DFT results

| compound | symmetry | system | functional | remark | E_form [eV/atom] | experimental value |
|---|---|---|---|---|---|---|
| CdIn3Sb3Te | R3m, No. 160 | - | r2SCAN+rVV10 | - | -0.24 | - |
| Li5Fe5Si7O24 | P1, No. 1 | - | r2SCAN+U | - | -2.49 | - |
| Ti2Mn3Sb2 | R3m, No. 160 | - | r2SCAN | - | -0.26 | - |
| Al4As3Sb | Pmm2, No. 25 | - | r2SCAN+rVV10 | - | -0.49 | - |
| LaYO2(CN2) | P2/m, No. 10 | - | r2SCAN+rVV10 | - | -2.39 | - |
| C13H15IO4 | P1, No. 1 | - | r2SCAN+rVV10 | - | -0.23 | - |
| AlB2-type MgB2 | P6/mmm, No. 191 | - | r2SCAN | - | -0.18 | formation enthalpy = -0.1923 eV/atom (calorimetry) |
| AlO(OH) | Pmn21, No. 31 | - | r2SCAN | - | -2.48 | AlO(OH) (boehmite, Cmcm): formation enthalpy = -990.4 kJ/mol (298.15 K) |
| PbxCr1−xTe (x = 0.633) | Fm-3m, No. 225 | random substitutional alloy | r2SCAN+rVV10 | - | -0.36 | - |
| RbKTl2Ag4Te4 | C2/m, No. 12 | - | PBEsol | - | -0.38 | - |
| MnCo4Al5 | P4/mmm, No. 123 | - | r2SCAN | - | -0.48 | - |
| Be4Ga2Ge3SiN10 | C2, No. 5 | - | r2SCANh | - | -0.86 | - |
| La4BiAs2Te | Imma, No. 74 | - | r2SCAN | - | -1.73 | - |
| MgRhCuIn | Pmmm, No. 47 | - | r2SCAN | - | -0.33 | - |
| BaSr3Ti4O12 | P4/mmm | - | HSE06 | - | -3.26 | - |
| CdZn5Se4Te2 | P31m, No. 157 | - | PBEsol | - | -0.55 | - |
| SrBiF5 | Pbcm, No. 57 | - | r2SCAN | - | -3.29 | - |
| OsAsS | Pbca, No. 61 | - | r2SCAN+rVV10 | - | -0.42 | - |
| RbCdAsO4 | R-3, No. 148 | - | r2SCAN | - | -1.63 | - |
| Hf5Nb3 | Pmmn, No. 59 | - | r2SCAN | - | 0.06 | - |
| Al3BSb4 | Amm2 | - | r2SCAN | - | 0.02 | - |
| Rh4GaSb | Cmcm | - | r2SCAN | - | -0.39 | - |
| Fe2CoRuP2 | Pmc21, No. 26 | - | r2SCAN | - | -0.42 | - |
| SnGeSe4 | P2221, No. 17 | 4/4 superlattice | MACE-MPA-0+D3(BJ) (machine-learned potential) | - | -0.30 | - |
| Nb2AlMo | Fm-3m, No. 225 | - | RPA@r2SCAN | doubtful: it includes the strain energy of another functional's geometry | -0.10 | - |
| Chevrel-phase KMo6S8 | - | - | r2SCAN | - | -0.90 | - |
| PdGaSnIrTe2 | P21/c | - | r2SCAN+rVV10 | - | -0.44 | - |
| Cs2AgSbCl6 double perovskite | Fm-3m | - | r2SCAN+rVV10 | - | -1.59 | - |
| ZnGaPS | R3m, No. 160 | - | r2SCAN | - | -0.73 | - |
| Hg4Te2SeS | I-42m, No. 121 | - | r2SCANh | - | -0.23 | - |
| ZrRuSi | P21/m | - | PBEsol | - | -0.92 | - |
| Y2PdCu3Ga4 | P-4m2, No. 115 | - | AM05 | doubtful: it includes the strain energy of another functional's geometry | -0.54 | - |